GGA-PBEsol run on half-Heusler NiYbSb, neutral Yb vacancy (V_Yb), 24 atoms per supercell finished: mean outward shift of the defect site's first shell of neighbours = -0.144 Å, largest shift of a host atom = 0.144 Å
r2SCAN+rVV10 run on KFr5H6 [C2/m, monoclinic] finished: electron mass (at 15° from the normal to the ab plane) = 0.40 m_e, electron mass (at 15° from a) = 0.44 m_e, electron mass (along b) = 0.45 m_e
r2SCAN+rVV10 run on SrNi(CN)4·5H2O [C2/m, monoclinic] finished: electrons per atom (filled shells, N 2p) = 3.7, band centre from the valence band top (filled shells, N 2p) = -3.40 eV, electrons per atom (filled shells, H 1s) = 0.4, band centre from the valence band top (filled shells, H 1s) = -7.75 eV
r²SCAN run on ScHfRuRh [F-43m] finished: nearest neighbours (Hf–Ru) = 2.79 Å, nearest neighbours (Sc–Rh) = 2.79 Å, nearest neighbours (Sc–Ru) = 2.79 Å
r2SCAN+rVV10 shifted to the HSE06 gap run on C7H7BrO2 [P21, monoclinic] finished: refractive index at long wavelengths = 1.70, electronic permittivity = 2.88, refractive index at 589 nm = 1.72, birefringence at long wavelengths = 0.113, birefringence at 589 nm = 0.123, Abbe number = 43
r²SCAN run on TiHf3O8 [P-1, triclinic], neutral O vacancy (V_O), 2i site at (0.44, 0.16, 0.83), O-rich conditions finished: unrelaxed formation energy = 6.23 eV, change of net moment = 0.0 μB
r²SCAN run on CrBa2O5 [I4mm, tetragonal] finished: mean Bader charge (Ba) = 1.62 e, mean Bader charge (Cr) = 2.17 e, mean Bader charge (O) = -1.08 e
r2SCAN+rVV10 run on GaYSe2 [R-3m, rhombohedral] finished: mean Bader charge (Y) = 1.93 e, mean Bader charge (Ga) = 0.58 e, mean Bader charge (Se) = -1.25 e
HSE run on RuNbP [Pnma, orthorhombic] finished: calculated band gap = 0.00 eV
r2SCAN+U shifted to the HSE06 gap run on MgCo4P8O28 [P1, triclinic] finished: refractive index at 589 nm (at 44° from a) = 2.18, refractive index at 589 nm (at 46° from b) = 2.36, refractive index at 589 nm (at 23° from c) = 2.64
r²SCAN run on Zn3PtIr2La3 [P-62m, hexagonal] finished: states at the Fermi level per eV per atom of its element (La 5d) = 0.71, states at the Fermi level per eV per atom of its element (La 4f) = 0.089, states at the Fermi level per eV per atom of its element (Ir 5d) = 0.28, states at the Fermi level per eV per atom of its element (Pt 5d) = 0.14, states at the Fermi level per eV per atom of its element (Zn 3d) = 0.007
r2SCAN shifted to the HSE06 gap run on CdSrOS [P63mc, hexagonal] finished: onset of direct absorption at 1 per μm = 3.03 eV, calculated onset above band gap = 0.03 eV, onset of direct absorption at 10 per μm = 3.96 eV, direct absorption at 589 nm = 0.00 per μm, efficiency of an ideal solar cell 0.5 μm thick by direct absorption = 4.2 %
r2SCAN+rVV10 with HSE06 band edges run on ZnMgSe2 [R3m, rhombohedral], Zn on the Se site (Zn_Se), Wyckoff site 3a, x = 0, y = 0, z = 0.13 finished: unpaired electrons (charge +2) = 0.00, unpaired electrons (charge +1) = 1, unpaired electrons (charge 0) = 0.00, unpaired electrons (charge -1) = 1
G₀W₀@r2SCAN (with r2SCAN's spin-orbit coupling added) run on Ga2LiSbSe2 [P63mc, hexagonal] finished: calculated least direct gap by G0W0 with spin-orbit coupling = 2.16 eV, calculated excess of the least direct gap over the band gap by G0W0 with spin-orbit coupling = 0.00 eV
r²SCAN run on GaRu2Lu [Fm-3m, cubic], (110)-oriented surface finished: work function = 4.04 eV
r2SCAN+rVV10 run on CdLaTlCl6 [P-31c, trigonal] finished: field gradient Vzz (Tl) = 0.75 ×10²¹ V/m², field gradient's asymmetry (Tl) = 0.00, field gradient Vzz (La) = 3.18 ×10²¹ V/m², field gradient's asymmetry (La) = 0.00, quadrupole coupling size (La) = 15.9 MHz, highest NQR line (La) = 3.40 MHz
r2SCAN+rVV10 run on I4/mcm V5Si3(100) on Im-3m W(100), fit 3 finished: work of separation = 7.25 J/m², shortest distance across = 2.56 Å, contact potential = -0.614 eV
r²SCAN run on Sc3ZrN [Pm-3m], (221) surface finished: surface energy = 1.55 J/m2
r2SCAN+rVV10 shifted to the HSE06 gap run on MgGaBi [F-43m] (remark: The value of refractive_index_at_long_wavelengths lies beyond what a crystal can have, so it's doubtful) finished: direct absorption at 589 nm = 130 per μm, efficiency of an ideal solar cell 0.5 μm thick by direct absorption = 9.9 %
HSE run on MnP-type PdSi [Pnma], -2.4% biaxial strain in the (100) plane finished: volume = 14.2 Å³/atom; vs lab value: unstrained PdSi (Pnma): volume = 14.51 Å³/atom (diffraction)
r2SCAN+D3(BJ) run on In4Si3GeO14 [P1, triclinic] finished: energy of formation = -2.37 eV/atom
r²SCAN run on GaCoNd [Pnma, orthorhombic] (remark: metallic, and in good metals electrons carry most of the heat) finished: bulk over shear modulus = 1.61, longitudinal sound speed = 4.09 km/s, transverse sound speed = 2.38 km/s, mean sound speed = 2.65 km/s, Debye temperature = 293 K, minimum lattice thermal conductivity = 0.68 W/(m K)
r²SCAN run on Sc4MgZn3 [P4/mmm] finished: interband ε2 (0.5 eV) = 45, interband ε2 (0.75 eV) = 22, interband ε2 (1 eV) = 26, interband ε2 (1.25 eV) = 26, interband ε2 (1.5 eV) = 22, interband ε2 (2 eV) = 16
r²SCAN run on lead monoxide (PbO) [Fm-3m, cubic] finished: density = 10.43 g/cm³, mean distance to the nearest neighbour = 2.610 Å, lattice constant a = 5.219 Å, mean distance from the Pb site to its 6 nearest neighbours = 2.610 Å; vs lab value: PbO (red, tetragonal, P4/nmm): density = 9.28 g/cm³ (293 K)